Task: estimate the HSE06 result for rhombohedral MgSc2Se4 (R3m).
Answer: computed bandgap 1.44 eV
In experiments on MgSc2Se4 (Fd-3m), the band gap is 2.3 eV (powder, optical absorption).

Task: estimate the HSE06 result for tetragonal BeSrI4 (I41/a).
Answer: computed bandgap 4.11 eV

Q: What does PBEsol give for tetragonal SnInFe6 (P4/mmm)?
A: The computed bandgap is 0.00 eV.

Q: What does HSE06 give for Ba2Pd6PtSi (C2/m)?
A: The computed bandgap is 0.00 eV.

Q: What does TM give for Mo2VSi2 (P4/mbm) (+2.4% biaxial strain in the (001) plane)?
A: The computed bandgap is 0.00 eV.

Task: estimate the r2SCAN+U result for rhombohedral CeLi2KI6 (R3).
Answer: computed bandgap 2.11 eV

Q: What does HSE06@PBE give for monoclinic ordered AgInTe1.5S0.5 (C2)?
A: The computed bandgap is 0.93 eV.

Q: What does HSE06 give for NbVMn2 (Cmmm)?
A: The computed bandgap is 0.00 eV.

Q: What does r2SCAN give for InGa3N2As2 (R3m)?
A: The computed bandgap is 0.00 eV.

Task: estimate the HSE06 result for CsCuCl3 (C2/m).
Answer: computed bandgap 2.44 eV
Experiment gives CsCuCl3 (hexagonal, P6122) an optical gap of 2.2 eV (film, 298 K, direct, UV-Vis Tauc plot).

Task: estimate the HSE06 result for C10H4CuN5O2 (P-1).
Answer: computed bandgap 1.87 eV

Q: What does HSE06 give for tetragonal PdKPSe4 (I4/mcm)?
A: The computed bandgap is 2.01 eV.

Q: What does MS0 give for cubic AuCuY2 (Fm-3m)?
A: The computed bandgap is 0.00 eV.

Task: estimate the DD-r2SCANH with spin-orbit coupling result for rhombohedral AlGeS (R-3m).
Answer: computed bandgap 1.13 eV

Task: estimate the HSE06 result for rhombohedral Sn2CuTeS3 (R-3m).
Answer: computed bandgap 0.47 eV

Task: estimate the AM05 result for Zr2CuZn (P4/mmm) (on the lattice of Zr2AuZn).
Answer: computed bandgap 0.00 eV